Within a learned potential, harmonic, on a structure that the potential relaxed and DFT didn't, CsClO4 (caesium perchlorate) (space group P63) is found to have an upper edge divided by lower edge of the lowest-frequency gap in the phonon spectrum computed with a machine-learning force field (1 without a gap) of 3.65, a zero-point energy from a machine-learned potential of 80.8 meV per atom and a S_vib (298 K, MLIP) of 180.0 J/(mol K). In experiments on CsClO4 (Pnma), the standard entropy is 175.1 J/(mol K) (298.15 K, evaluated compilation).